Calculations on cubic ordered LiMg$_{0.75}$Zn$_{0.25}$As in P-43m with PBEsol yield a volume of 18.8 Å³/atom. Calculations on tetragonal WNi in I4$_1$/amd with r2SCAN yield a volume of 13.3 Å³/atom. Calculations on rock-salt barium monoselenide (-1.5% biaxial strain in the (001) plane) with PET-MAD-S 1.6+D3(BJ) (machine-learned potential) yield a volume of 35.0 Å³/atom. When unstrained BaSe (Fm-3m) is measured, the volume is 35.94 Å³/atom (diffraction). With PBEsol, we obtain for cubic ZnIn2S4 in Fd-3m a volume of 21.2 Å³/atom. When it is measured, the volume is 21.21 Å³/atom (diffraction). Calculations on BaCu in P6/mmm with r2SCAN yield a volume of 36.9 Å³/atom. Calculations on Al4NAs3 in I-42m with PET-OMAD-S (machine-learned potential) yield a volume of 18.9 Å³/atom. Calculations on TiS3 in P21/m with r2SCAN+D4 yield a volume of 18.7 Å³/atom. As measured, TiS3 (P21/m) has a volume of 18.12 Å³/atom (293 K, diffraction). Calculations on AlSb in F-43m (+1.5% biaxial strain in the (001) plane) with PBE+SOC yield a volume of 30.7 Å³/atom. In the lab, unstrained AlSb (F-43m) shows a volume of 28.86 Å³/atom (diffraction). Calculations on trigonal ordered In$_{0.5}$Ga$_{0.5}$N in P3m1 with PBE yield a volume of 14.0 Å³/atom. Calculations on LiFe3Co3P4 in P-6m2 with r2SCAN yield a volume of 11.5 Å³/atom. Calculations on orthorhombic Mg$_2$HfSe$_4$ in Cmmm with r2SCAN yield a volume of 23.4 Å³/atom. With LAK, we obtain for α-hexaboron monoxide (-3% biaxial strain in the (0001) plane) a volume of 7.0 Å³/atom. As measured, unstrained B6O (R-3m) has a volume of 7.34 Å³/atom (diffraction). Calculations on La3Lu in Pm-3m with r2SCAN yield a volume of 35.1 Å³/atom. With PBEsol, we obtain for Co4GeSi3 in R3 a volume of 10.9 Å³/atom. Calculations on trigonal SrMg$_2$Sb$_2$ in P-3m1 (-1% biaxial strain in the (0001) plane) with PET-OMat-S+D3(BJ) (machine-learned potential) yield a volume of 29.0 Å³/atom. In experiments on unstrained SrMg2Sb2 (P-3m1), the volume is 29.96 Å³/atom (diffraction). With PBEsol, we obtain for fcc aluminium (+1.5% biaxial strain in the (001) plane) (remark: doubtful: the k-mesh, or the interpolation on it, may be too coarse) a volume of 16.5 Å³/atom. Experiment gives unstrained Al (Fm-3m) a volume of 16.41 Å³/atom (diffraction).